Calculated properties

## TaNb2In (space group P4/mmm, No. 123)
DFT (r2SCAN) results
energy above the ground-state hull: 4 meV atom⁻¹
cohesive energy (E_coh): 5.87 eV/atom
total density of states (TDOS) at EF: 0.52 per eV per atom
bare Sommerfeld coefficient: 4.88 mJ/(mol K²)
crystal density: 10.63 g cm⁻³
heat of formation with spin-orbit effects included: -0.072 eV/atom

## MgZr2Rh (space group P4mm, No. 99), 4.5 GPa
PBEsol+DMFT results
electronic specific heat coefficient: 3.824 mJ/(mol K²)

## amorphous Hf58Y33Si9 oxynitride with 22% N
r2SCAN+rVV10 results
remark: a learned potential made the glass
phonon entropy at 300 K: 2.45 k_B per atom
zero-point energy per atom: 68.1 meV atom⁻¹

## Fe2NiPt (space group P4/mmm, No. 123)
DFT (r2SCAN) results
energy above the ground-state hull: 0.0 meV atom⁻¹
cohesive energy (E_coh): 5.16 eV/atom
total density of states (TDOS) at EF: 0.63 per eV per atom
bare Sommerfeld coefficient: 5.92 mJ/(mol K²)
crystal density: 12.04 g cm⁻³
heat of formation with spin-orbit effects included: -0.242 eV/atom

## CaNiN (space group P4/mmm), +0.8% uniaxial strain along [001]
PBEsol+DMFT results
electronic specific heat coefficient: 5.652 mJ/(mol K²)

## Sr3Cu2In4 (space group C2/m, No. 12)
DFT (r2SCAN) results
energy above the ground-state hull: 66 meV atom⁻¹
cohesive energy (E_coh): 2.92 eV/atom
total density of states (TDOS) at EF: 0.47 per eV per atom
bare Sommerfeld coefficient: 10.08 mJ/(mol K²)
crystal density: 5.76 g cm⁻³

## Ti3Rh2Cu (space group Cmmm, No. 65)
DFT (r2SCAN) results
energy above the ground-state hull: 42 meV atom⁻¹
cohesive energy (E_coh): 5.37 eV/atom
total density of states (TDOS) at EF: 0.72 per eV per atom
bare Sommerfeld coefficient: 10.14 mJ/(mol K²)
crystal density: 7.84 g cm⁻³

## CaScIrO6 (space group P-31c, No. 163)
DFT (r2SCAN) results
heat capacity at 50 K and constant volume: 27.0 J/(mol K)
heat capacity at 100 K and constant volume: 70.2 J/(mol K)
heat capacity at 200 K and constant volume: 136.8 J/(mol K)
heat capacity at 298 K and constant volume: 172.8 J/(mol K)
heat capacity at 600 K and constant volume: 208.8 J/(mol K)
heat capacity at 1000 K and constant volume: 218.7 J/(mol K)

## amorphous antimony-tellurium (34 at.% Sb and 66 at.% Te)
r2SCAN+rVV10 results
remark: a learned potential made the glass
phonon entropy at 300 K: 6.15 k_B per atom
zero-point energy per atom: 16.4 meV atom⁻¹

## Ti2MnCo3 (space group Cmmm, No. 65)
DFT (r2SCAN) results
energy above the ground-state hull: 6 meV atom⁻¹
cohesive energy (E_coh): 4.86 eV/atom
total density of states (TDOS) at EF: 0.31 per eV per atom
bare Sommerfeld coefficient: 4.32 mJ/(mol K²)
crystal density: 7.08 g cm⁻³

## La3ONSe2 (space group C2/m, No. 12)
DFT (r2SCAN) results
heat capacity at 50 K and constant volume: 54.6 J/(mol K)
heat capacity at 100 K and constant volume: 105.0 J/(mol K)
heat capacity at 200 K and constant volume: 144.2 J/(mol K)
heat capacity at 298 K and constant volume: 158.9 J/(mol K)
heat capacity at 600 K and constant volume: 170.1 J/(mol K)
heat capacity at 1000 K and constant volume: 172.9 J/(mol K)

## Sc3HfZr4N8 (space group R-3m, No. 166)
DFT (r2SCAN) results
energy above the ground-state hull: 10 meV atom⁻¹
cohesive energy (E_coh): 7.03 eV/atom
total density of states (TDOS) at EF: 0.24 per eV per atom
bare Sommerfeld coefficient: 8.8 mJ/(mol K²)
crystal density: 7.00 g cm⁻³
heat of formation with spin-orbit effects included: -2.061 eV/atom

## wolframite-type MgWO4
DFT (PBEsol) results
lowest zone-centre optic mode frequency (negative when imaginary): 99.12 cm⁻¹
orientation-averaged linear thermal expansion coefficient αL(300 K): 7.086 ×10⁻⁶ K⁻¹
Grüneisen coefficient at a temperature of 300 K: 1.111
Cp(300 K): 109.68 J/(mol K)
standard entropy at 298.15 K: 102.30 J/(mol K)
expt.: linear thermal expansion coefficient 8.26 10⁻⁶/K (along b, 303 to 873 K, high-temperature powder XRD), heat capacity 26.14 cal/(mol K) (298 K), standard entropy 101.2 J/(mol K) (monoclinic, 298 K)

## Ti3Nb2Co2 (space group C2/m, No. 12)
DFT (r2SCAN) results
energy above the ground-state hull: 123 meV atom⁻¹
cohesive energy (E_coh): 5.31 eV/atom
total density of states (TDOS) at EF: 0.61 per eV per atom
bare Sommerfeld coefficient: 10.08 mJ/(mol K²)
crystal density: 6.90 g cm⁻³

## Sc4CoCu2Ga (space group R-3m)
PBEsol+DMFT results
electronic specific heat coefficient: 10.368 mJ/(mol K²)

## CsKSiSeS2 (space group C2/m)
r2SCAN+rVV10 results
heat capacity at 50 K and constant volume: 60.6 J/(mol K)
heat capacity at 100 K and constant volume: 95.4 J/(mol K)
heat capacity at 200 K and constant volume: 124.2 J/(mol K)
heat capacity at 298 K and constant volume: 135.6 J/(mol K)
heat capacity at 600 K and constant volume: 145.8 J/(mol K)
heat capacity at 1000 K and constant volume: 148.2 J/(mol K)

## SrRhBi2 (space group Immm)
r2SCAN+rVV10 results
energy above the ground-state hull: 36 meV atom⁻¹
cohesive energy (E_coh): 3.79 eV/atom
total density of states (TDOS) at EF: 0.48 per eV per atom
bare Sommerfeld coefficient: 4.56 mJ/(mol K²)
crystal density: 9.33 g cm⁻³
heat of formation with spin-orbit effects included: -0.546 eV/atom

## α-BaZn2As2 (space group Pnma)
harmonic phonons in HSE06 (as a correction to r2SCAN's) results
vibrational entropy at 298 K (HSE06): 197.0 J/(mol K)
heat capacity at 298 K in the harmonic approximation (HSE06): 120.0 J/(mol K)
first phononic band gap edge ratio ω_top/ω_bottom from HSE06 (1 when there is no gap): 1
HSE06 highest zone-center phonon frequency without the non-analytical correction: 228 cm⁻¹
frequency of the most unstable phonon mode in HSE06 (negative, or 0 if all modes are stable): 0 cm⁻¹
minimum Γ-point optical mode frequency with the HSE06 hybrid functional (imaginary modes negative): 48 cm⁻¹

## RhCoCuAl3 (space group Amm2, No. 38), (010)-oriented surface, t_film = 4.1 Å
PBEsol+DMFT results
electronic specific heat coefficient: 11.328 mJ/(mol K²)

## Ti2CoCu (space group P4mm)
PBEsol+DMFT results
electronic specific heat coefficient: 16.724 mJ/(mol K²)

## Ti2GaSb3 (space group P-4m2, No. 115)
DFT (r2SCAN) results
energy above the ground-state hull: 40 meV atom⁻¹
cohesive energy (E_coh): 3.72 eV/atom
total density of states (TDOS) at EF: 0.42 per eV per atom
bare Sommerfeld coefficient: 5.88 mJ/(mol K²)
crystal density: 7.24 g cm⁻³
heat of formation with spin-orbit effects included: -0.415 eV/atom

## Ta2PdS5 (space group Cmcm, No. 63)
r2SCAN+rVV10 results
energy above the ground-state hull: 60 meV atom⁻¹
cohesive energy (E_coh): 5.54 eV/atom
total density of states (TDOS) at EF: 0.05 per eV per atom
bare Sommerfeld coefficient: 0.88 mJ/(mol K²)
crystal density: 6.32 g cm⁻³
heat of formation with spin-orbit effects included: -0.970 eV/atom

## Pd5In3
DFT (r2SCAN) results
relative volume of formation: -12.8 %
energy of formation ΔEf: -454.4 kJ/mol
E_hull (compound itself excluded from the hull): -10.4 kJ/mol
elastic modulus (E): 100 GPa
bulk modulus B: 143 GPa
modulus of rigidity: 36 GPa

## Mg6ZnSn (space group Amm2)
DFT (r2SCAN) results
energy above the ground-state hull: 106 meV atom⁻¹
cohesive energy (E_coh): 1.90 eV/atom
total density of states (TDOS) at EF: 0.36 per eV per atom
bare Sommerfeld coefficient: 6.80 mJ/(mol K²)
crystal density: 3.21 g cm⁻³
heat of formation with spin-orbit effects included: -0.022 eV/atom

## Mg2Rh3O8 (space group C2/m)
DFT (r2SCAN) results
energy above the ground-state hull: 106 meV atom⁻¹
cohesive energy (E_coh): 4.74 eV/atom
total density of states (TDOS) at EF: 0.36 per eV per atom
bare Sommerfeld coefficient: 11.0 mJ/(mol K²)
crystal density: 5.51 g cm⁻³

## Zr5CS5 (space group C2/m, No. 12)
DFT (r2SCAN) results
energy above the ground-state hull: 62 meV atom⁻¹
cohesive energy (E_coh): 6.31 eV/atom
total density of states (TDOS) at EF: 0.28 per eV per atom
bare Sommerfeld coefficient: 7.4 mJ/(mol K²)
crystal density: 5.16 g cm⁻³

## ZnInGaTe4 (space group I-4, No. 82)
r2SCAN, harmonic results
entropy of lattice vibrations at 298 K at the r2SCAN level: 302.4 J/(mol K)
r2SCAN wavenumber of the highest optical mode at Γ excluding the non-analytical term: 208 cm⁻¹
frequency of the most unstable phonon mode from r2SCAN (negative, or 0 if all modes are stable): 0 cm⁻¹
min. optical phonon freq. at Γ (DFT-r2SCAN, neg. if imag.): 56 cm⁻¹
average phonon frequency (r2SCAN): 118 cm⁻¹
zero-point energy (r2SCAN): 21.9 meV atom⁻¹

## NaPu4Cl10 (space group I4/m)
r2SCAN+U results
energy above the ground-state hull: 0.0 meV atom⁻¹
total density of states (TDOS) at EF: 0.82 per eV per atom
bare Sommerfeld coefficient: 28.8 mJ/(mol K²)
crystal density: 5.55 g cm⁻³
electronic density of states N(EF) with SO coupling: 0.98 per eV per atom

## ZrVS4 (space group Pc, No. 7), (010)-oriented surface, t_film = 6.0 Å
PBEsol+DMFT results
electronic specific heat coefficient: 97.38 mJ/(mol K²)

## a-Hf28.9Al11.3O29.9N29.9
r2SCAN+rVV10 results
remark: a learned potential made the glass
phonon entropy at 300 K: 2.27 k_B per atom
zero-point energy per atom: 73.7 meV atom⁻¹

## Rb2CaEuSb2 (space group P-4m2)
r2SCAN+rVV10 results
heat capacity at 50 K and constant volume: 92.4 J/(mol K)
heat capacity at 100 K and constant volume: 128.4 J/(mol K)
heat capacity at 200 K and constant volume: 143.4 J/(mol K)
heat capacity at 298 K and constant volume: 147.0 J/(mol K)
heat capacity at 600 K and constant volume: 148.8 J/(mol K)
heat capacity at 1000 K and constant volume: 149.4 J/(mol K)

## Rh2PtAl3 (space group P4/mmm, No. 123)
DFT (r2SCAN) results
energy above the ground-state hull: 56 meV atom⁻¹
cohesive energy (E_coh): 5.65 eV/atom
total density of states (TDOS) at EF: 0.48 per eV per atom
bare Sommerfeld coefficient: 6.72 mJ/(mol K²)
crystal density: 9.79 g cm⁻³
heat of formation with spin-orbit effects included: -1.079 eV/atom